Computed values

NiSrAsH$_{2}$ in P6$_{3}$/mmc
functional: r²SCAN
mean atomic volume: 13.5 Å^3/atom

YSeF in R$\bar{3}$m
functional: GGA-PBEsol
mean atomic volume: 21.1 Å^3/atom
experiment: YSeF (Pnma): volume = 21.28 Å³/atom (diffraction)

NeHg$_{2}$SbF$_{6}$ in P2/m
functional: r2SCAN+rVV10
mean atomic volume: 18.4 Å^3/atom

BaNa$_{4}$Te$_{3}$ in R$\bar{3}$m
functional: GGA-PBE
mean atomic volume: 35.5 Å^3/atom

Mg$_{3}$NaRbTe$_{4}$ in P2
functional: r2SCAN+rVV10
mean atomic volume: 35.0 Å^3/atom

SnIn$_{4}$Co$_{2}$Hf$_{4}$ in P2/m
functional: r²SCAN
mean atomic volume: 19.9 Å^3/atom

MoNbCl$_{6}$ in C2
functional: r2SCAN+U+rVV10
mean atomic volume: 24.1 Å^3/atom

ordered Cs$_{0.5}$Na$_{0.5}$Sn in Pbca
functional: r²SCAN
mean atomic volume: 40.0 Å^3/atom

Ca2N in R-3m, at 1 GPa
functional: GGA-PBEsol
mean atomic volume: 22.5 Å^3/atom
experiment: Ca2N (R-3m) at ambient pressure: volume = 24.02 Å³/atom (298 K, diffraction)

beta-CuPd, biaxially strained by -2.4% in the (001) plane
functional: SevenNet-0 (machine-learned potential)
mean atomic volume: 13.8 Å^3/atom
experiment: unstrained CuPd (Pm-3m): volume = 13.34 Å³/atom (diffraction)

BiTlS$_{2}$ in R$\bar{3}$m, at 4 GPa
functional: GGA-PBEsol
mean atomic volume: 24.3 Å^3/atom
experiment: BiTlS2 (R-3m) at ambient pressure: volume = 26.59 Å³/atom (295 K, diffraction)

(C$_{4}$H$_{4}$N$_{2}$)(C$_{2}$I$_{2}$) in C2/m
functional: r2SCAN+D4
mean atomic volume: 15.9 Å^3/atom

BiAgTe$_{2}$ in R$\bar{3}$m
functional: r2SCAN+rVV10
mean atomic volume: 29.0 Å^3/atom
experiment: BiAgTe2 (P-3m1): volume = 29.89 Å³/atom (diffraction)

FeGd$_{3}$O$_{6}$ in Cmc2$_{1}$
functional: r2SCAN+U
mean atomic volume: 13.9 Å^3/atom

Al2BAs3 in I-4m2, -1% biaxial strain in the (110) plane
functional: PBEsol+D3(BJ)
mean atomic volume: 19.2 Å^3/atom

Ni$_{2}$Sc in Fd$\bar{3}$m
functional: GGA-PBE
mean atomic volume: 13.8 Å^3/atom
experiment: volume = 13.72 Å³/atom (diffraction)

Al$_{2}$PtMg in Cmcm
functional: r²SCAN
mean atomic volume: 17.2 Å^3/atom

GaNdSi in I4$_{1}$md
functional: r²SCAN
mean atomic volume: 21.1 Å^3/atom

CrBaHO$_{2}$ in Cm
functional: r²SCAN
mean atomic volume: 13.1 Å^3/atom

CaPoF$_{6}$ in Pmn2$_{1}$
functional: HSE
mean atomic volume: 13.3 Å^3/atom

BaCu6P2 in P4/mmm
functional: r²SCAN
mean atomic volume: 16.0 Å^3/atom

SnBaS$_{3}$ in Pnma
functional: HSE06+D3
mean atomic volume: 23.4 Å^3/atom

Mn$_{3}$Cu$_{4}$LaO$_{12}$ in R$\bar{3}$
functional: GGA-PBE
mean atomic volume: 9.9 Å^3/atom

rock-salt CaS in Fm-3m
functional: GGA-PBEsol
mean atomic volume: 22.3 Å^3/atom
experiment: volume = 23.03 Å³/atom (diffraction)

Co$_{3}$Al$_{5}$ in Im$\bar{3}$m
functional: MACE-MPA-0 (machine-learned potential)
mean atomic volume: 12.4 Å^3/atom

NaB$_{2}$F$_{7}$ in P2$_{1}$/m
functional: GGA-PBE
mean atomic volume: 16.4 Å^3/atom

Fe4F13 in R-3m
functional: r2SCAN+U
mean atomic volume: 13.6 Å^3/atom

LaRh in Pm-3m
functional: r²SCAN
mean atomic volume: 22.9 Å^3/atom

TlAgSe$_{2}$ in I$\bar{4}$2d
functional: GGA-PBEsol
mean atomic volume: 28.4 Å^3/atom
experiment: TlAgSe2 (P-31m): volume = 28.01 Å³/atom (diffraction)

InGa2AlSb4 in Pmn21
functional: r2SCAN+rVV10
mean atomic volume: 30.1 Å^3/atom

Li4WO5 in I4
functional: r²SCAN
mean atomic volume: 8.8 Å^3/atom

TaAgCs$_{2}$S$_{4}$ in P$\bar{1}$
functional: r2SCAN+rVV10
mean atomic volume: 30.1 Å^3/atom
experiment: TaAgCs2S4 (Fddd): volume = 32.40 Å³/atom (diffraction)